Sr2ZnSi3 (Fmmm) by r2SCAN => interband ε2 (3 eV) 14, interband ε2 (5 eV) 8.4
NbPS (Immm) by r2SCAN => volume 16.4 Å³ per atom [observed: volume 16.08 Å³/atom (diffraction)]
Sc3In3Al2N8 (P2/m), -1% uniaxial strain along [010] by r2SCAN => lowest optical phonon at the zone centre (negative if imaginary) 119.4 cm⁻¹, mean electronic relative permittivity 7.524, long-wavelength refractive index (mean over directions) 2.743
BaZnP2O7 (P-1) by HSE06 => calculated band gap 6.51 eV
TiTaGeC (P6_3mc) by r2SCAN => states at the Fermi level per eV per atom of its element (Ti 3d) 0.80, states at the Fermi level per eV per atom of its element (Ta 5d) 0.67, states at the Fermi level per eV per atom of its element (Ge 4s) 0.031, states at the Fermi level per eV per atom of its element (Ge 4p) 0.26, states at the Fermi level per eV per atom of its element (C 2p) 0.070
V4C2SbAs (P-6m2) by r2SCAN => resistivity times mean free path along worst axis 40.8 ×10⁻¹⁶ Ω m²
Pd3NiSi4 (Pm), Ge(Si) defect (site 2 of 4), 1 out of 16 by LDA => density of states within about 0.4 eV of the Fermi level 0.295 states/eV per atom
Li3TaS3Te (R3m) by r2SCAN-L => hole mass (harmonic mean over directions) 1.880 m_e
V5MoRh2 (Amm2) by r2SCAN => electrons per atom (filled shells, V 3d) 3.9, band centre from the Fermi level (filled shells, V 3d) -2.01 eV, electrons per atom (filled shells, Mo 4d) 5.5, band centre from the Fermi level (filled shells, Mo 4d) -2.59 eV, electrons per atom (filled shells, Rh 4d) 8.2, band centre from the Fermi level (filled shells, Rh 4d) -3.78 eV
Na2MgTiTe4 (P2/m) by PBEsol => formation energy -0.79 eV per atom
BaCu5ZnP2 (P4/mmm) by r2SCAN => quadrupole coupling size (Zn) 3.76 MHz, highest NQR line (Zn) 1.13 MHz, field gradient Vzz (P) 4.25 ×10²¹ V/m², field gradient's asymmetry (P) 0.00
GdBi2O4I (P4/mmm) by r2SCAN => electron mass (in the ab plane) 0.19 m_e, electron mass (along c) 0.52 m_e
MgCd2P2 (P-3m1) by r2SCAN + SOC => valence spin splitting 0.00 meV, valence spin splitting coefficient α 0.00 eV Å, conduction spin splitting 0.00 meV, conduction spin splitting coefficient α 0.00 eV Å
SrCr2(P2O7)2 (P-1) by r2SCAN+U shifted to the HSE06 gap => refractive index at 589 nm (at 50° from b) 1.70, refractive index at 589 nm (at 23° from c) 1.72, refractive index at 589 nm (at 37° from a) 1.73
BaY6Si3B6O24F2 (P3m1) by r2SCAN => powder d 2.02 pm/V, largest d with pump and harmonic polarised alike 3.58 pm/V, Miller ratio 0.192 pm/V
CsCoAmS3 (Cmcm) by r2SCAN+rVV10 => electrons per atom (filled shells, Cs 5p) 6.0, band centre from the Fermi level (filled shells, Cs 5p) -8.58 eV, electrons per atom (filled shells, Co 3d) 7.4, band centre from the Fermi level (filled shells, Co 3d) -2.75 eV, electrons per atom (filled shells, Am 6d) 2.2, electrons per atom (filled shells, Am 5f) 6.4
RuZn2 (P4/mmm) by rSCAN => volume 17.0 Å³ per atom
ordered Hf0.5Zr0.5O2 (Pc), nearest-neighbor Y(Hf)–Al(Hf) pair, ordered arrangement of the alloy atoms by HSE06 => binding energy (positive if they attract) (Fermi level at mid-gap) -0.02 eV, binding energy (positive if they attract) (Fermi level at the conduction band's bottom) -0.02 eV
HfMo2O8 (P-3m1) by r2SCAN+rVV10 => layer electron affinity 5.27 eV, layer thickness between outermost nuclei 6.90 Å, layer strain when freed -0.2 %, layer spacing in the crystal 5.64 Å, shortest contact between layers 3.12 Å
KLiS (P4/nmm) by r2SCAN => mean electron effective mass 0.39 electron masses
Ba3SrAg (Cm) by r2SCAN => states at the Fermi level per eV per atom of its element (Ba 5d) 0.79, states at the Fermi level per eV per atom of its element (Sr 4d) 0.52, states at the Fermi level per eV per atom of its element (Ag 4d) 0.017
TiCrB2 (Amm2) by r2SCAN => reflectance (450 nm) 47 %, reflectance (550 nm) 46 %, reflectance (633 nm) 53 %, reflectance (650 nm) 54 %
CoSiF6 (R-3) by r2SCAN+U => field gradient Vzz (Co) 8.90 ×10²¹ V/m², field gradient's asymmetry (Co) 0.00, quadrupole coupling size (Co) 90.4 MHz, highest NQR line (Co) 19.4 MHz, field gradient Vzz (Si) -0.107 ×10²¹ V/m², field gradient's asymmetry (Si) 0.00
BaVN2 (Cmce) by r2SCAN shifted to the HSE06 gap => calculated onset above band gap 0.13 eV, onset of direct absorption at 10 per μm 1.39 eV, direct absorption at 589 nm 34 per μm, efficiency of an ideal solar cell 0.5 μm thick by direct absorption 29.1 %